Simulation summary

CuPt4 [I4/m], (001) in-plane biaxial strain of +0.8% by PET-MAD-S 1.6 (machine-learned potential) => strain energy 1.025 meV per atom, avg. in-plane stress (+ = tension) 1.369 GPa
LiCl2F8 [C2/c] by r2SCAN+rVV10 => magnitude of CQ(Cl) 120 MHz, highest ν_NQR(Cl) 60.1 MHz
SmAgS2 [P4_32_12] by r²SCAN => in-plane (ab) electron effective mass 0.66 mₑ, me*[001] 2.1 mₑ
Sc4InS6 [Cmcm] by r2SCAN+rVV10 => B0 52 GPa
Ni5PtSn2 [I4/mmm] by r²SCAN => lightness in the CIE L*a*b* color space 84, color coordinate a* -1, CIELAB yellow-blue coordinate b* 11, CIELAB chroma 11
LaNi6Si4 [P-6m2] by r²SCAN => B0 175 GPa
InSb4F13 [I-4] by r²SCAN => energy above the hull (EAH) 44 meV per atom, cohesion energy 3.75 eV per atom, calculated density 4.72 g/cm^3, ΔHf (incl. SOC) -2.406 eV per atom
CaMn2F6 [Ccce], double counting: following, bands: r2scan, kelvin: 600 by r2SCAN+DMFT at 600 K => share of the density of states projected onto magnetic ions at the poorer gap edge in dynamical mean-field theory (0 if there is no gap or a wide band sets it) 87 %
Cs2MnBr2Cl4 [I4/mmm] by r2SCAN+U+rVV10 => Bader volume averaged over Cs sites 35.1 Å^3, Bader volume averaged over Mn sites 8.8 Å^3, Bader volume averaged over Br sites 35.1 Å^3, Bader volume averaged over Cl sites 29.9 Å^3
thortveitite (Sc2Si2O7) [C2/m], temperature: 300 by Boltzmann equation in PET-MAD, on a structure that the potential relaxed and DFT didn't => relative coherence contribution to the lattice thermal conductivity at 300 K (BTE, machine-learned potential) 4.29 %, fractional four-phonon scattering rate Γ4/Γ_tot of heat-carrying phonons at 300 K from the Boltzmann transport equation (BTE) using an ML interatomic potential 11.2 %, cutoff MFP giving half of the total lattice thermal conductivity at 300 K by the BTE with a machine-learned force field 36.4 nm, phonon thermal conductivity along a at 300 K from the BTE with MLIP force constants 9.78 W/mK, κL along b at 300 K (BTE, MLIP) 8.84 W/mK, lattice thermal conductivity along [001] at 300 K obtained by solving the BTE with MLIP force constants 10.67 W/mK; vs measured: thermal conductivity = 9.3 W/(m K) (polycrystal, 295 K, steady-state thermoreflectance)
Ba2SbTe5 [I4mm] by r2SCAN+rVV10 => D(EF) 0.25 per eV per atom
Li2ScNpSe4 [P2/m] by HSE06 => calculated electronic band gap 0.94 eV
NbMnCo4 [F-43m] by r²SCAN => lightness in the CIE L*a*b* color space 80, color coordinate a* 2, CIELAB yellow-blue coordinate b* 2, CIELAB chroma 3
AgPS [Pnma], +3% shear, axes [010] and [100] by HSE06 => calculated electronic band gap 0.92 eV
CaFeRuB2 [I-4m2] by r²SCAN => 3d-projected local density of states at the Fermi level per eV per calcium atom 0.070, 3d-projected local density of states at the Fermi level per eV per iron atom 0.53, 4d-projected local density of states at the Fermi level per eV per ruthenium atom 0.25, 2p-projected local density of states at the Fermi level per eV per boron atom 0.072
Sr2PtZn [R3m] by r2SCAN+rVV10 => N(EF) including spin-orbit coupling 0.53 per eV per atom
Mg8Ir2Au [C2/m] by r²SCAN => bare Drude plasma energy 4.62 eV, lowest of the three principal unscreened plasma energies 4.17 eV, lowest bulk plasmon energy 13.21 eV, plasmonic FOM (−Re ε/Im ε) at 633 nm 0.38, total solar absorptance of an opaque surface 34 %, light transmittance τv of a 10 nm layer 26 %
ZnAlNO [Pmc2_1] by GGA-PBEsol => lowest q = 0 optical phonon frequency ν_opt (minus sign if imaginary) 102.0 cm⁻¹, mean κ_lat (T = 300 K) 24.97 W/mK, directionally averaged lattice thermal conductivity at 300 K without isotope scattering 26.00 W/mK
LaY3O6 [C2], holes by HSE06 + SOC (remark: The holes are so heavy that they may hop rather than move in bands, which the calculation assumes) => absolute Seebeck coefficient S(T = 900 K) at doping level N = 1e+18 cm⁻³ 808 μV/K, absolute Seebeck coefficient S(T = 900 K) at doping level N = 1e+19 cm⁻³ 610 μV/K, absolute Seebeck coefficient S(T = 900 K) at doping level N = 1e+20 cm⁻³ 412 μV/K, absolute Seebeck coefficient S(T = 900 K) at doping level N = 1e+21 cm⁻³ 216 μV/K
MnV5Cr2 [I4/mmm], on the lattice of TiV5Cr2 by GGA-PBEsol => C44 21.65 GPa, maximum local spin moment 0.000 μ_B, aggregate compressional wave velocity VP 5.924 km s⁻¹, transverse sound velocity vt of the polycrystalline aggregate 2.501 km s⁻¹, Debye temperature from elastic wave velocities 360.1 K
Rh3CuAl4 [P4/mmm] by r²SCAN => formation energy from the elements -0.94 eV per atom
Hf2VMoN2 [Amm2] by GGA-PBEsol => formation energy from the elements -1.03 eV per atom
MnPt4 [I4/m] by SevenNet-l3i5 (machine-learned potential) (remark: not the ground state) => VRH shear modulus G 72.95 GPa, aggregate Young's modulus Y (VRH) 196.4 GPa, C11 310.0 GPa, C12 153.7 GPa, C13 183.5 GPa, C33 257.9 GPa
LaDy3S6 [P21/m], at 600 K by r²SCAN => cutoff frequency for 50% of the phonon heat transport 42 cm⁻¹, cutoff frequency for 90% of the phonon heat transport 103 cm⁻¹
InGaS3 [Cmc21], S on Ga's site, in the growth that favours it most by r2SCAN+rVV10 with HSE06 band edges => formation energy with the Fermi level at midgap 1.65 eV
C4H4CdN10 [Pbcn], absolute temperature 300 K by r2SCAN+rVV10 => median mean free path of heat carriers 19 nm, median group speed of heat-conducting phonon modes 2.5 km s⁻¹, median relaxation time of heat-carrying phonons 7.7 ps
Rb2CaH4 [I4/mmm], electrons in the conduction band by r2SCAN + SOC => maximum power factor divided by relaxation time at 300 K 17 ×10¹⁰ W/(m K² s), maximum power factor divided by relaxation time at 600 K 35 ×10¹⁰ W/(m K² s), maximum power factor divided by relaxation time at 900 K 57 ×10¹⁰ W/(m K² s)
YScB2O6 [R-3], temperature: 300, grain: 20 by Boltzmann equation in PET-MAD, on a structure that the potential relaxed and DFT didn't => mean LTC at 300 K (phonon Boltzmann equation, machine-learned force field) 8.13 W/mK, κL along the highest-κL direction (BTE, MLIP, 300 K) 8.60 W/mK, lattice contribution to the thermal conductivity at 300 K, minimized over direction (Boltzmann equation, ML interatomic potential) 7.90 W/mK, ratio of κL along the most conductive direction to that along the least conductive at 300 K (Boltzmann transport, ML interatomic potential) 1.09, average lattice thermal conductivity without isotope scattering at 300 K from the Boltzmann transport equation with a machine-learned interatomic potential 8.21 W/mK, average fractional linewidth Γ/ω at T = 300 K from the phonon BTE with an ML potential 1.84 %
Mg3IrZn2 [P2/m] by r²SCAN => D(EF) 0.28 per eV per atom
Ba2RhVO6 [Fm-3m] by LDA => B0 203 GPa
ThTlCuSe3 [Cmcm] by LAK (remark: doubtful: it includes the strain energy of another functional's geometry) => formation energy from the elements -1.27 eV per atom
Mg2Sc2Pd3Pt9 [I4/mmm] by r2SCAN+SOC => DOS within ~0.4 eV of EF 0.767 states/eV per atom